First-principles data

| compound | symmetry | method | volume [Å³/atom] | expt. |
|---|---|---|---|---|
| O5TiU | Pbcm | HSE06+D3 | 12.9 | - |
| Al9Co2Eu | P6/mmm | DFT-PBE | 17.4 | volume 17.40 Å³/atom (293 K, diffraction) |